compound	space group	system	theory	remark	result	experiment
CdMgO2	P-4m2	-	PBEsol	-	effective mass of electrons 0.21 m₀	-
PdNiNa2F6	P2_1/c	-	r2SCAN+U	-	magnetic moment 0.0 Bohr magnetons per atom	-
tetragonal iron monotelluride	-	two-dimensional crystal, 3L	r2SCAN+rVV10	-	magnetic moment 1.2 Bohr magnetons per atom	-
Si2P2Se	Cc	-	r2SCAN	-	crystal density 3.12 g/cc; formation energy ΔEcp relative to the most competing phases 27 meV atom⁻¹; crystal binding energy relative to isolated atoms 3.98 eV atom⁻¹	-
Zn3Pt4Li	P4/mmm	-	r2SCAN	-	volume 14 A^3/atom	-
AlMo2Nb	P4_2/mmc	-	r2SCAN	-	fraction of incident solar radiation absorbed by a flat surface 38 %; −ε1/ε2 at 633 nm 0.00; reflectivity at 633 nm 57 %; daylight transmittance at a film thickness of 10 nm 16 %; variation of reflectance R with polarisation at 633 nm 2 points; mean imaginary relative permittivity ε″ due to interband transitions in the 800–2500 nm range 59.7	-
magnesium iodate	P2_1	-	r2SCAN	-	crystal density 4.62 g/cc; crystal binding energy relative to isolated atoms 3.34 eV atom⁻¹	-
CsCl-type WTa	-	-	PET-OMAD-S (machine-learned potential)	-	volume 17 A^3/atom	-
zinc-doped GaAs with a dopant concentration of 10^18.3 cm⁻³, annealed at 475 °C after growth at 550 °C, an anion share of 0.6 and a hydrogen partial pressure of 10^−1 bar	-	-	VASP (PBEsol with hybrid band edges)	in holes, at the solubility limit	log10 of the maximum achievable doping in cm⁻³ 19.48	-
Eu3Lu4O9	C2/m	-	r2SCAN	-	crystal density 9.45 g/cc; formation energy ΔEcp relative to the most competing phases 49 meV atom⁻¹; crystal binding energy relative to isolated atoms 6.59 eV atom⁻¹; electronic density of states at the Fermi level N(EF) 0.20 per eV per atom	-
CaSr3Li4As4	P6_3mc	-	r2SCAN+rVV10	-	magnetic moment 0.0 Bohr magnetons per atom	-
Cu2Sc	I4/mmm	-	PBEsol	-	C13 88.66 GPa; C33 187.4 GPa; C44 55.71 GPa; Poisson's ratio from the Hill-averaged bulk and shear moduli 0.317	-
hexagonal La2O3	P-3m1	-	r2SCAN	-	energy release (−ΔE) for reaction with water ice 0.67 eV per molecule	-
AlSc2N3	P-3m1	-1.6% axial strain in the [0001] direction	PBEsol	-	mean strain normal to the load axis 0.291 %	-
Tl8Si3Te3Se7	P1	-	r2SCAN+rVV10	-	formation energy from the elements -0.4 eV atom⁻¹	-
AlBP2	P-4m2	on the lattice of GaBP2	r2SCAN	doubtful	effective mass of electrons 0.40 m₀	-
ZnCa2P2	Ibam	-	r2SCAN	-	formation energy from the elements -1.1 eV atom⁻¹	-
ScCuLa2O6	P2_1/c	-	r2SCAN	-	crystal density 6.41 g/cc; formation energy ΔEcp relative to the most competing phases 48 meV atom⁻¹; crystal binding energy relative to isolated atoms 6.28 eV atom⁻¹	-
La2RuAlO6	P4/mmm	at 8 GPa	PBEsol	-	density of states N(E) averaged over approximately EF ± 0.2 eV 0.342 states/eV per atom	-
sodalite-type Al6Cd4O12S	-	-	r2SCAN	-	volume 15 A^3/atom	-
antifluorite dilithium selenide	-	+1% biaxial strain parallel to (111)	PET-OMat-S (machine-learned potential)	-	orientation-averaged phonon thermal conductivity at room temperature 7.580 W/(m K); phonon thermal conductivity perpendicular to the c-axis at room temperature 7.499 W/(m K); c-axis lattice thermal conductivity at room temperature 7.741 W/(m K); Tr(κL)/3 at room temperature with zero isotopic mass variance 8.045 W/(m K)	-
Hf3ZrN4	P-6m2	-	PET-OMAD-S (machine-learned potential)	-	Hill-averaged shear modulus GH 150.6 GPa; VRH Young's modulus 374.1 GPa; C11 454.7 GPa; C12 153.8 GPa; C13 121.9 GPa; C33 468.3 GPa	-
RhNbSb	P6_3mc	-	PBE	-	crystal density 9.02 g/cc; formation energy ΔEcp relative to the most competing phases 87 meV atom⁻¹; crystal binding energy relative to isolated atoms 5.47 eV atom⁻¹; electronic density of states at the Fermi level N(EF) 0.71 per eV per atom	-
AlNiRuTi	P4mm	-	PBEsol	-	density of states N(E) averaged over approximately EF ± 0.2 eV 0.370 states/eV per atom; mean carrier speed at the Fermi energy 3.706 10⁵ m/s; Hill-averaged shear modulus GH 97.27 GPa; VRH Young's modulus 251.0 GPa; C11 320.4 GPa; C12 154.7 GPa	-
Be2LiNa3F8	C2/c	-	PBEsol, of the electrons alone, at long wavelengths	-	refractive index n 1.385; n_max − n_min 0.001	-
Ra2IBrF2	P2_1/m	-	HSE06	-	calculated VBM–CBM gap 5.3 eV	-
cristobalite-type boron orthophosphate	I-4	+1.5% equibiaxial strain in (110), other strain components zero	PBEsol+D3	-	strain energy 2.889 meV atom⁻¹; avg. in-plane stress (+ = tension) 2.993 GPa	-
vanadium trioxide	Ibca	-	r2SCAN	-	crystal density 4.85 g/cc; formation energy ΔEcp relative to the most competing phases 20 meV atom⁻¹; crystal binding energy relative to isolated atoms 6.20 eV atom⁻¹; electronic density of states at the Fermi level N(EF) 0.35 per eV per atom	V2O3 (R-3c): cohesive energy = 6.2 eV per atom (heat of atomization of crystalline solid); V2O3 (corundum, R-3c): density = 4.87 g/cm³ (given as specific gravity)
KLiSe	P4/nmm	-	r2SCAN	-	volume 24 A^3/atom	volume = 24.62 Å³/atom (diffraction)
BaHgPb	P63/mmc	-	r2SCAN	-	crystal density 8.47 g/cc; crystal binding energy relative to isolated atoms 2.41 eV atom⁻¹; electronic density of states at the Fermi level N(EF) 0.07 per eV per atom	-
WRb2Cl6	I4/mmm	-	r2SCAN+rVV10	-	volume 27 A^3/atom	WRb2Cl6 (Fm-3m): volume = 27.42 Å³/atom (293 K, diffraction)
WTaN	P3m1	-	WC	-	formation energy from the elements -0.6 eV atom⁻¹	-